DFT results

compound & space group & case & functional & remark & result & observed \\
\hline
triclinic F$_4$KMn & P-1, No. 2 & - & r2SCAN+U+rVV10 & - & volumetric mass density 3.52 g/cm3 & - \\
CdGeSb2Br4 & P3m1 & - & a calculation of effective masses (r2SCAN on HSE06+D3's structure, without spin-orbit coupling) & - & average hole effective mass 0.38 m_0; DOS effective mass of electrons m$_{de}$ 0.33 m_0; m*$_e$ along the lightest axis 0.28 m_0; electron effective mass in the heaviest direction 0.61 m_0; CB to CB+1 separation ΔE at the CBM k-point 0.86 eV; hole density-of-states effective mass 1.16 m_0 & - \\
orthorhombic BaCS$_3$ & Pnma, No. 62 & - & r2SCAN+rVV10 & - & volumetric mass density 3.33 g/cm3; decomposition energy ΔE$_d$ (compound minus competing phases) 153 meV/atom; energy of cohesion 4.74 eV atom⁻¹ & - \\
WC & P63/mmc & - & r2SCAN meta-GGA & - & average volume per atom 10.3 Å³/atom & WC (P-6m2): volume 10.38 Å³/atom (diffraction) \\
Ag & - & +3% shear strain between [001] and [110] & r2SCAN meta-GGA & - & near-Fermi-level density of states (DOS, window half-width ≈ 0.2 eV) 0.257 states/eV per atom; mean Fermi speed 14.68 10⁵ m/s; ħω_p (directional average) 9.311 eV; ρ × λ (directional average) 8.569 10⁻¹⁶ Ω m²; shearing stress (τ) 0.782 GPa & unstrained Ag (Fm-3m): plasma energy 9.01 eV (Drude fit by eye to infrared optical constants) \\
tetragonal H$_2$MgRh & P4/mmm, No. 123 & - & r2SCAN meta-GGA & - & r2SCAN electron-phonon resistivity at room temperature in the lowest-resistivity direction 4.65 micro-ohm cm & - \\
CsCl-type YZn & - & - & DFT (PBEsol) & - & room-temperature resistivity 64.7 micro-ohm cm & resistivity 30 μΩ cm (β' (ordered beta-brass type), single crystal, 298 K, approximate value) \\
tetragonal Al$_2$GaN$_4$Sc & I-4, No. 82 & - & PET-OMat-S (machine-learned potential) & - & E$_{form}$ -1.21 eV atom⁻¹ & - \\
cubic OZn & F-43m, No. 216 & +2% biaxial strain in the (001) plane & PBE0@PBE & - & computed band gap 3.08 eV & unstrained OZn (zinc blende, F-43m): band gap 3.27 eV \\
orthorhombic FeSe$_6$Ta$_2$ & Cmcm, No. 63 & - & HSE06 hybrid DFT & - & computed band gap 1.52 eV & - \\
trigonal AlC$_2$LuMg & P3m1, No. 156 & - & r2SCAN meta-GGA & - & volumetric mass density 6.39 g/cm3; decomposition energy ΔE$_d$ (compound minus competing phases) 110 meV/atom; energy of cohesion 5.24 eV atom⁻¹ & - \\
B1 HfN & - & - & DFT (PBE) & - & average volume per atom 11.7 Å³/atom & volume 11.53 Å³/atom (diffraction) \\
KTi4S8 & I4/m & - & r2SCAN+rVV10 & - & volumetric mass density 3.09 g/cm3; decomposition energy ΔE$_d$ (compound minus competing phases) 39 meV/atom; energy of cohesion 5.03 eV atom⁻¹; D(E$_F$) 0.36 per eV per atom & - \\
trigonal Ga$_6$In$_2$Se$_7$Te & P3m1, No. 156 & +5.4% shear strain between [1-100] and [0001] & PBE+D3(BJ) & - & ⟨d$_{NN}$⟩ 2.529 angstrom; shortest bond length from In to its first coordination sphere 2.623 angstrom; distance from indium to the furthest atom in its first coordination sphere 2.629 angstrom & - \\
CdO & Fm-3m & at 8 GPa & WC & doubtful & near-Fermi-level density of states (DOS, window half-width ≈ 0.2 eV) 0.039 states/eV per atom & - \\
trigonal Ge$_2$HSi & P-3, No. 147 & - & r2SCAN+rVV10 & - & E$_{form}$ 0.03 eV atom⁻¹ & - \\
Be2C & Fm-3m & +1.6% biaxial strain in the (001) plane & PET-OMAD-S (machine-learned potential) & - & strain energy per atom 5.859 meV/atom; mean in-plane stress (negative in compression) 8.512 GPa & - \\
B1 CsH & - & - & PET-OMAD-S (machine-learned potential) & - & VRH shear modulus G 6.62 GPa; Young's modulus E in the Hill approximation 16.07 GPa; stiffness matrix element C11 24.29 GPa; stiffness matrix element C12 1.84 GPa; stiffness matrix element C44 4.58 GPa; Poisson's ratio (Voigt–Reuss–Hill average) 0.213 & - \\
monoclinic Br$_2$Cl$_6$MoZr & P2, No. 3 & - & r2SCAN+U+rVV10 & - & decomposition energy ΔE$_d$ (compound minus competing phases) 69 meV/atom & - \\
orthorhombic Cd$_2$Hg & Fmm2, No. 42 & - & r2SCAN+rVV10 & - & E$_{form}$ 0.01 eV atom⁻¹ & - \\
RbTaOCl4 & P2/c & - & r2SCAN+rVV10 & - & lowest zone-center optical phonon frequency 34 1/cm; frequency of the highest optical mode at the Γ point (LO–TO splitting included) 783 1/cm; average frequency ω$_{avg}$ of the polar lattice vibrations 155 1/cm & - \\
tetragonal FeGa$_2$O$_4$ & I4$_1$/amd, No. 141 & start: r²SCAN & spin-polarised G0W0@r2SCAN (with PBEsol+U's spin-orbit coupling added) & - & conduction band edge spin splitting (r2SCAN+G0W0 with SOC) 0.00 eV; energy of the lowest unoccupied d level above the conduction band minimum (G0W0 on r2SCAN, with SOC) 1.78 eV & - \\
monoclinic CdK$_2$N$_{12}$ & C2/m, No. 12 & - & r2SCAN meta-GGA & - & E$_{form}$ 0.10 eV atom⁻¹ & - \\
orthorhombic CaMg$_4$Pd & Cmcm, No. 63 & - & r2SCAN meta-GGA & - & volumetric mass density 2.97 g/cm3; decomposition energy ΔE$_d$ (compound minus competing phases) 9 meV/atom; energy of cohesion 2.50 eV atom⁻¹; D(E$_F$) 0.39 per eV per atom & - \\
K2BaMgBi2 & Pmc21 & - & r2SCAN+rVV10 & - & computed band gap 0.48 eV & - \\
tetragonal Li$_2$O$_4$S & I-42m, No. 121 & - & DFT (PBEsol) & - & average volume per atom 11.6 Å³/atom & Li2O4S (P21/c): volume 11.70 Å³/atom (diffraction) \\
KOsWO6 & Ima2 & - & r2SCAN+rVV10 & - & average volume per atom 14.8 Å³/atom & - \\
orthorhombic Ge$_3$NiPd$_5$ & Amm2, No. 38 & - & DFT (PBEsol) & - & computed band gap 0.00 eV & - \\
hexagonal O$_2$Sn & P6$_3$mc, No. 186 & free-standing 2D crystal, 5 layers & r2SCAN+D3(BJ) & - & energy of cleavage 0.42 J m-2 & - \\
hexagonal BLaNi$_4$ & P6/mmm, No. 191 & - & r2SCAN meta-GGA & - & volumetric mass density 8.26 g/cm3; decomposition energy ΔE$_d$ (compound minus competing phases) -2 meV/atom; energy of cohesion 5.17 eV atom⁻¹; D(E$_F$) 0.40 per eV per atom & - \\
Cd2Ru2O7 & Fd-3m & - & r2SCAN meta-GGA & - & highest magnetic moment on any atom 1.34 Bohr magnetons; magnetisation μ$_{0M}$ 0.00 T; FM stabilisation energy against the most favourable competing order -129 meV per magnetic atom & - \\
hexagonal MoN$_2$Ti & P6$_3$/mmc, No. 194 & - & DFT (PBEsol) & - & E$_{form}$ -1.13 eV atom⁻¹ & - \\